When zinc-blende GaN (at p = 12 GPa) is calculated with PET-OMAD-S (machine-learned potential), the α_V/3 (300 K) is 2.735 ppm/°C, the heat-capacity-weighted average of the mode Grüneisen parameters at 300 K is 0.724, the heat capacity C_p at 300 K is 34.30 J/(mol K) and the third-law entropy at 298.15 K is 32.02 J/(mol K). Measurements on GaN (P63mc) at ambient pressure find a heat capacity of 35.2 J/(mol K) and a standard entropy of 36.5 J/(mol K) (powder, 298 K, heat-capacity calorimetry). Measurements on GaN (hexagonal, P63mc) at ambient pressure find a linear thermal expansion coefficient of 5.59 10⁻⁶/K (used for in-plane mismatch). When amorphous Fe₀.₄₃Co₀.₃₄B₀.₁₅Ta₀.₀₈ is calculated with DFT-r2SCAN (remark: a learned potential made the glass), the vibrational entropy S_vib at 300 K is 3.22 k_B per atom and the zero-point energy is 44.8 meV atom⁻¹. When amorphous Mg₀.₇Zn₀.₂₇Au₀.₀₃ is calculated with DFT-r2SCAN (remark: a learned potential made the glass), the vibrational entropy S_vib at 300 K is 4.19 k_B per atom and the zero-point energy is 30.7 meV atom⁻¹. We ran DFT-r2SCAN on SmOF (R3̄m, rhombohedral) and found that its C_V,m at 50 K is 10.2 J/(mol K), its C_V,m at 100 K is 29.1 J/(mol K), its C_V,m at 200 K is 53.1 J/(mol K), its C_V,m at 298 K is 63.0 J/(mol K), its C_V,m at 600 K is 71.4 J/(mol K) and its C_V,m at 1000 K is 73.5 J/(mol K). When RuAu (Fddd, orthorhombic) is calculated with PBEsol+DMFT, the electronic heat capacity coefficient is 6.210 mJ/(mol K²). We ran DFT-r2SCAN on SrTeO₄ (Pbcn, orthorhombic) and found that its vibrational contribution to the entropy at 50 K is 12.0 J/(mol K), its vibrational contribution to the entropy at 100 K is 36.6 J/(mol K), its vibrational contribution to the entropy at 200 K is 85.2 J/(mol K), its vibrational contribution to the entropy at 298 K is 126.0 J/(mol K), its vibrational contribution to the entropy at 600 K is 214.8 J/(mol K) and its vibrational contribution to the entropy at 1000 K is 287.4 J/(mol K). When RbNiSnS₃ (P2₁/m, monoclinic) is calculated with r2SCAN+rVV10, the energy above the convex hull is 66 meV atom⁻¹, the cohesive energy (E_coh) is 3.82 eV per atom, the density of states at the Fermi level is 0.14 per eV per atom, the bare Sommerfeld coefficient is 1.92 mJ/(mol K²), the ρ is 4.11 g/cc and the ΔH_f (incl. SOC) is -0.749 eV per atom. When KPb2Cl5 (P21/c) is calculated with r2SCAN+rVV10, the C_V,m at 50 K is 95.2 J/(mol K), the C_V,m at 100 K is 156.0 J/(mol K), the C_V,m at 200 K is 186.4 J/(mol K), the C_V,m at 298 K is 193.6 J/(mol K), the C_V,m at 600 K is 198.4 J/(mol K) and the C_V,m at 1000 K is 199.2 J/(mol K). When La₃FeIn₃Ge₂ (P6̄2m, hexagonal) is calculated with DFT-r2SCAN, the energy above the convex hull is 66 meV atom⁻¹, the cohesive energy (E_coh) is 4.13 eV per atom, the density of states at the Fermi level is 0.38 per eV per atom, the bare Sommerfeld coefficient is 8.19 mJ/(mol K²) and the ρ is 7.16 g/cc. When zircon (ZrSiO₄) is calculated with r2SCAN, harmonic, at constant volume, the r²SCAN-calculated harmonic lattice heat capacity C_v at 298 K is 99.0 J/(mol K). In the lab, it shows a heat capacity of 98.4 J/(mol K) (zircon, 298 K). When TlReOBr₄ (C2/m, monoclinic) is calculated with r2SCAN+rVV10, the energy above the convex hull is 11 meV atom⁻¹, the cohesive energy (E_coh) is 3.59 eV per atom, the density of states at the Fermi level is 0.07 per eV per atom, the bare Sommerfeld coefficient is 1.19 mJ/(mol K²), the ρ is 6.69 g/cc and the ΔH_f (incl. SOC) is -0.825 eV per atom. We ran DFT-r2SCAN on La₃Ni₂PdSn₃ (P6̄2m, hexagonal) and found that its energy above the convex hull is 42 meV atom⁻¹, its cohesive energy (E_coh) is 4.61 eV per atom, its density of states at the Fermi level is 0.30 per eV per atom, its bare Sommerfeld coefficient is 6.30 mJ/(mol K²), its ρ is 8.06 g/cc and its ΔH_f (incl. SOC) is -0.729 eV per atom. We ran PBEsol+DMFT on Sc₂CrMnCSi₂ (Cm, monoclinic) (Cm ordering, 100% unlike pairs) and found that its electronic heat capacity coefficient is 14.056 mJ/(mol K²). We ran DFT-r2SCAN on Mg₃RhCu₂In₃ (P6̄2m, hexagonal) and found that its energy above the convex hull is 80 meV atom⁻¹, its cohesive energy (E_coh) is 3.03 eV per atom, its density of states at the Fermi level is 0.32 per eV per atom, its bare Sommerfeld coefficient is 6.75 mJ/(mol K²) and its ρ is 6.67 g/cc. When Sc₂PtAg (P4/mmm, tetragonal) is calculated with DFT-r2SCAN, the energy above the convex hull is 37 meV atom⁻¹, the cohesive energy (E_coh) is 4.95 eV per atom, the density of states at the Fermi level is 0.65 per eV per atom, the bare Sommerfeld coefficient is 6.12 mJ/(mol K²), the ρ is 8.77 g/cc and the ΔH_f (incl. SOC) is -0.789 eV per atom. We ran r2SCAN+rVV10 on Mn₃CrS₈ (R3̄m, rhombohedral) and found that its energy above the convex hull is 36 meV atom⁻¹, its cohesive energy (E_coh) is 4.02 eV per atom, its density of states at the Fermi level is 0.24 per eV per atom, its bare Sommerfeld coefficient is 7.0 mJ/(mol K²) and its ρ is 3.58 g/cc. We ran PBEsol+DMFT on ordered CoGa₀.₅Al₀.₅ (Fm3̄m, cubic) and found that its electronic heat capacity coefficient is 2.790 mJ/(mol K²). We ran DFT-r2SCAN on ordered Ta₀.₂Nb₀.₈Mo (P4/mmm, tetragonal) and found that its energy above the convex hull is 2 meV atom⁻¹, its cohesive energy (E_coh) is 6.33 eV per atom, its density of states at the Fermi level is 0.58 per eV per atom, its bare Sommerfeld coefficient is 2.72 mJ/(mol K²), its ρ is 10.3 g/cc and its ΔH_f (incl. SOC) is -0.144 eV per atom. We ran DFT-r2SCAN on ZrCuAl₂ (P4/mmm, tetragonal) and found that its energy above the convex hull is 77 meV atom⁻¹, its cohesive energy (E_coh) is 4.64 eV per atom, its density of states at the Fermi level is 0.36 per eV per atom, its bare Sommerfeld coefficient is 3.36 mJ/(mol K²) and its ρ is 5.34 g/cc. When GeAs₄Se₈ (F4̄3m, cubic) is calculated with r2SCAN+rVV10, the vibrational contribution to the entropy at 50 K is 86 J/(mol K), the vibrational contribution to the entropy at 100 K is 216 J/(mol K), the vibrational contribution to the entropy at 200 K is 403 J/(mol K), the vibrational contribution to the entropy at 298 K is 524 J/(mol K), the vibrational contribution to the entropy at 600 K is 746 J/(mol K) and the vibrational contribution to the entropy at 1000 K is 910 J/(mol K). We ran r2SCAN, harmonic, at constant volume on zinc-blende BeSe and found that its r²SCAN-calculated harmonic lattice heat capacity C_v at 298 K is 39.4 J/(mol K). We ran PBEsol+DMFT on NiAl₄Si (P4/mmm, tetragonal) and found that its electronic heat capacity coefficient is 4.722 mJ/(mol K²). We ran PBEsol+DMFT on RuRhCrFeP4 (Pm) and found that its electronic heat capacity coefficient is 32.112 mJ/(mol K²). We ran PBEsol+DMFT on Mg₃Sc₂Co₂ (P2/m, monoclinic) and found that its electronic heat capacity coefficient is 17.115 mJ/(mol K²).